Calculated properties

With r2SCAN, we obtain for FrKI2 (R-3m) (+3% (0001) biaxial strain, out-of-plane dimension fixed) a total energy per atom referenced to zero strain of 6.000 meV atom⁻¹ and a mean biaxial stress (tension positive) of 0.568 GPa. Calculations on the (1 1 0) gamma-tantalum oxynitride surface (O termination above N, from the bulk band edges) with r2SCAN yield a surface ionisation energy of 6.8 eV. Calculations on CaMgAg (Pnma) with r2SCAN yield a 1D u_rms(Ca) at 0 K of 0.057 Å, a 1D u_rms(Mg) at 0 K of 0.064 Å and a 1D u_rms(Ag) at 0 K of 0.047 Å. With LDA, we obtain for ruthenium dioxide (RuO2) (P42/mnm) a cell volume per atom of 10 Å³/atom. In the lab, it shows a volume of 10.46 Å³/atom (diffraction). With r2SCAN, we obtain for MoP4 (C2/c) a cell volume per atom of 16 Å³/atom. With r2SCAN, we obtain for the (1 0 -1) Ag3F8 surface (P21/c) (AgF3 termination above a half-occupied layer of F and Ag) a displacement of surface silver atoms away from the middle of the slab of -0.06 Å. With SevenNet-l3i5 (machine-learned potential), we obtain for Mg6La4CuAg (Fmm2) (remark: doubtful: it relaxed to a cell whose proportions differ from the given one's by over 8%) a lowest zone-center optical phonon frequency (negative if imaginary) of -54.36 1/cm. Calculations on Hf4NiGa (P4/mcc) with r2SCAN yield a total spin magnetic moment with spin-orbit coupling of 0.36 μB per formula unit. Calculations on SrAgScSe3 (P21/m) with r2SCAN shifted to the HSE06 gap yield a principal refractive index at 589 nm (axis inclined 36° to c) of 2.89, an index of refraction along b at a wavelength of 589 nm of 2.97 and a n (λ = 589 nm, E at 52° to a) of 3.05. Calculations on antisite Zn on the Se sublattice (Zn_Se) in MgZnSe2 (Pmn21) (under growth conditions most conducive to the defect, on the 2a site at (0, 0.38, 0.26)) with r2SCAN+rVV10 with HSE06 band edges yield a defect formation energy ΔHD,q (q = -2, EF = EV) of 8.70 eV. Calculations on Cs2MoBrCl5 (I4mm) with r2SCAN+U+rVV10 yield a magnetization M of 0.0 μ_B/atom. Calculations on Cu4SnGeS6 (Cm) with PET-OMAD-S (machine-learned potential) yield a shear sound speed (polycrystalline) of 2.371 km s⁻¹ and a Debye temperature from elastic wave velocities of 298.9 K.